First-principles data

Task: estimate the DFT-r2SCAN result for double perovskite Ca2FeOsO6 (No. 14).
Answer: saturation magnetization 0.21 T

Task: estimate the r2SCAN+rVV10 result for GeS (Cmc21).
Answer: net magnetic moment μ 0.00 μB per atom

Task: estimate the r2SCAN+U result for FeMo2O6 (P42/mnm).
Answer: V/N 11.1 Å3/atom

As measured, AlAs (zinc blende, F-43m) at ambient pressure has an electron mass of 0.71 m_e (density-of-states).
Task: estimate the DFT-PBEsol result for zinc-blende AlAs (F-43m) (at 4 GPa).
Answer: electron effective mass m* 0.30 m₀

Task: estimate the DFT-HSE06 result for triclinic SbBr4Cl (No. 2).
Answer: computed band gap E_g 1.75 eV

Task: estimate the DFT-r2SCAN result for tetragonal Pt3Sb (No. 139).
Answer: hyperbolic bandwidth 0.00 eV, C* (CIE L*C*h) 3, CIE L* 84, a* (redness/greenness) -3, CIE 1976 colour parameter b* 1 and lowest of the three principal plasma energies 1.13 eV

Task: estimate the SevenNet-l3i5 (machine-learned potential) result for rhombohedral Ru3Cu3Al2 (No. 166).
Answer: wavenumber of the lowest-lying optical phonon at the Brillouin zone centre (negative if imaginary) 68.20 cm^-1

Task: estimate the HSEsol result for the (11-20) facet of trigonal ordered In0.5Ga0.5P0.5As0.5 (No. 156) (4.1 Å film).
Answer: computed smallest direct gap 2.527 eV

When ZrN (Fm-3m) is measured, the plasma energy is 7.35 eV (film, 295 K, Drude-Lorentz fit to published optical spectra).
Q: What does optB88-vdW give for rock-salt zirconium nitride (No. 225) (at 5 GPa)?
A: The mean density of states in a window of roughly ±0.2 eV centred on E_F is 0.334 states/eV per atom, the ⟨v_F⟩ is 10.15 10⁵ m/s, the directionally averaged bare plasma frequency is 8.788 eV and the orientationally averaged ρλ figure of merit is 6.630 10⁻¹⁶ Ω m².

Q: What does PBEsol+DMFT at 600 K with a fixed double counting, paramagnetic give for monoclinic CoFeSe4 (No. 14) (double counting: fixed, kelvin: 600)?
A: The energy gap from paramagnetic DMFT is 0.0 eV, the DMFT mass enhancement is 2.1, the Sommerfeld coefficient γ per formula unit from DMFT is 26.0 mJ/(mol K²), the largest long-lived local moment along one axis in paramagnetic DMFT is 0.8 μB and the largest unscreened (instantaneous) local moment along one axis within DMFT is 1.60 μB.

Task: estimate the DFT-PBE result for the Sc_{Nb}^0 defect in orthorhombic ScNbB2 (No. 26) (32-atom cell).
Answer: mean radial displacement of the defect's first coordination shell (positive outward) 0.025 angstrom and max. displacement of host atoms 0.047 angstrom

Task: estimate the DFT-r2SCAN result for tetragonal BaSrBi (No. 139).
Answer: mass per unit volume 5.60 g/cm^3, energy relative to competing phases -15 meV per atom, E_coh 3.05 eV/atom and DOS(E_F) 0.20 per eV per atom

Q: What does DFT-r2SCAN give for tetragonal Nd3Ru4Os2P6 (No. 119) (remark: 4f moments left out)?
A: The net magnetic moment μ is 0.00 μB per atom.

In experiments on LaBr3 (P63/m), the volume is 30.98 Å³/atom (diffraction).
Task: estimate the DFT-r2SCAN result for hexagonal lanthanum bromide (no spin).
Answer: V/N 31.8 Å3/atom

In experiments on AgI (P6mm), the volume is 34.45 Å³/atom (diffraction).
Q: What does r2SCAN+D4 give for hexagonal silver iodide (No. 194)?
A: The V/N is 33.0 Å3/atom.

Task: estimate the r2SCAN+rVV10 result for GaAlBiSb (R3m).
Answer: net magnetic moment μ 0.00 μB per atom